Computed values

trigonal CoPdNi4 (space group P3m1, No. 156), uniaxial [11-20] strain of +2.4%, laterally clamped by PBEsol+DMFT → coefficient of the T-linear term in the electronic heat capacity 127.86 mJ/(mol K²)
Hf6CoSe2 (space group P-62m), +2.4% uniaxial strain along [1-100] by PBEsol+DMFT → coefficient of the T-linear term in the electronic heat capacity 11.115 mJ/(mol K²)
trigonal CoAgAl2 (space group P-3m1, No. 164), (10-10) surface plane, t_film = 9.8 Å by PBEsol+DMFT → coefficient of the T-linear term in the electronic heat capacity 9.772 mJ/(mol K²)
rhombohedral Pd3Sn (space group R-3m, No. 166) by PBEsol+DMFT → coefficient of the T-linear term in the electronic heat capacity 1.528 mJ/(mol K²)
orthorhombic LaRhGe3 (space group Fmm2, No. 42) by PBEsol+DMFT → coefficient of the T-linear term in the electronic heat capacity 3.530 mJ/(mol K²); vs experimental value: LaRhGe3 (I4mm): Sommerfeld coefficient 4.92 mJ/(mol K²) (by heat capacity, on a single crystal)
monoclinic ZrVMo2N4 (space group P2/m, No. 10), ordered P2/m structure with 22% unlike-atom pairs by PBEsol+DMFT → coefficient of the T-linear term in the electronic heat capacity 11.040 mJ/(mol K²)
orthorhombic AgCu2GaS4 (space group Pmn2_1, No. 31), -1% [001] uniaxial strain by PBEsol+DMFT → coefficient of the T-linear term in the electronic heat capacity 15.960 mJ/(mol K²)
monoclinic Fe2CoMn3 (space group P2/m, No. 10) by PBEsol+DMFT (remark: not the ground state) → coefficient of the T-linear term in the electronic heat capacity 38.928 mJ/(mol K²)
Mn3Pt (space group Pm-3n) by PBEsol+DMFT (remark: not the ground state) → coefficient of the T-linear term in the electronic heat capacity 67.28 mJ/(mol K²)
orthorhombic CrZn3Ir5 (space group Imm2, No. 44) by PBEsol+DMFT → coefficient of the T-linear term in the electronic heat capacity 27.144 mJ/(mol K²)
tetragonal La3Fe2O3P2 (space group I4/mmm, No. 139) by PBEsol+DMFT → coefficient of the T-linear term in the electronic heat capacity 14.32 mJ/(mol K²)
monoclinic Zr2Co2Zn (space group C2/m, No. 12) by PBEsol+DMFT → coefficient of the T-linear term in the electronic heat capacity 12.830 mJ/(mol K²)
ZrTiSe3Te (space group P3m1) by PBEsol+DMFT → coefficient of the T-linear term in the electronic heat capacity 3.102 mJ/(mol K²)
VTeSe4 (space group C2/m), sheet, 2 layers by PBEsol+DMFT → coefficient of the T-linear term in the electronic heat capacity 40.590 mJ/(mol K²)
orthorhombic IrCo3Ni2 (space group Amm2, No. 38) by PBEsol+DMFT → coefficient of the T-linear term in the electronic heat capacity 113.88 mJ/(mol K²)
orthorhombic Zr3Ru (space group Immm, No. 71) by PBEsol+DMFT → coefficient of the T-linear term in the electronic heat capacity 10.268 mJ/(mol K²)
hexagonal BaTiSe3 (space group P6_3/mmc, No. 194) by PBEsol+DMFT → coefficient of the T-linear term in the electronic heat capacity 2.715 mJ/(mol K²)
tetragonal Pt4Ni5 (space group I4/mmm, No. 139), +1.6% equibiaxial strain in (001), other strain components zero by PBEsol+DMFT → coefficient of the T-linear term in the electronic heat capacity 84.006 mJ/(mol K²)
Pt2PdSe6 (space group P-31m) by PBEsol+DMFT → coefficient of the T-linear term in the electronic heat capacity 5.004 mJ/(mol K²)
orthorhombic Ta3Nb2Fe (space group Cmmm, No. 65), (0 1 0) surface plane, t_film = 13.5 Å by PBEsol+DMFT → coefficient of the T-linear term in the electronic heat capacity 18.864 mJ/(mol K²)
tetragonal YFeB (space group P4/nmm, No. 129) by PBEsol+DMFT → coefficient of the T-linear term in the electronic heat capacity 12.309 mJ/(mol K²)
orthorhombic LaFeSi2 (space group Cmcm, No. 63), (0 0 1) surface plane, t_film = 6.0 Å by PBEsol+DMFT → coefficient of the T-linear term in the electronic heat capacity 41.76 mJ/(mol K²)
inverse perovskite Ti3InN, +1% (001) biaxial strain by PBEsol+DMFT → coefficient of the T-linear term in the electronic heat capacity 13.850 mJ/(mol K²)
rhombohedral Ta2Nb5 (space group R-3m, No. 166), (10-11) surface plane, t_film = 7.9 Å by PBEsol+DMFT → coefficient of the T-linear term in the electronic heat capacity 25.508 mJ/(mol K²)
rhombohedral Y3TaCo8 (space group R3m, No. 160) by PBEsol+DMFT → coefficient of the T-linear term in the electronic heat capacity 54.98 mJ/(mol K²)
Sr2Ru2CP2 (space group C2/m), on the lattice of Sr2Fe2CP2 by PBEsol+DMFT → coefficient of the T-linear term in the electronic heat capacity 9.415 mJ/(mol K²)
trigonal V2CN (space group P3m1, No. 156) by PBEsol+DMFT → coefficient of the T-linear term in the electronic heat capacity 9.060 mJ/(mol K²)
Ru3RhCo3 (space group R3m) by PBEsol+DMFT → coefficient of the T-linear term in the electronic heat capacity 43.029 mJ/(mol K²)
orthorhombic NiCo2Sn2 (space group Pmma, No. 51) by PBEsol+DMFT → coefficient of the T-linear term in the electronic heat capacity 18.915 mJ/(mol K²)
rhombohedral MoGaO2 (space group R-3m, No. 166) by PBEsol+DMFT → coefficient of the T-linear term in the electronic heat capacity 2.884 mJ/(mol K²)
orthorhombic MnAl6 (space group Cmcm, No. 63) by PBEsol+DMFT → coefficient of the T-linear term in the electronic heat capacity 5.425 mJ/(mol K²)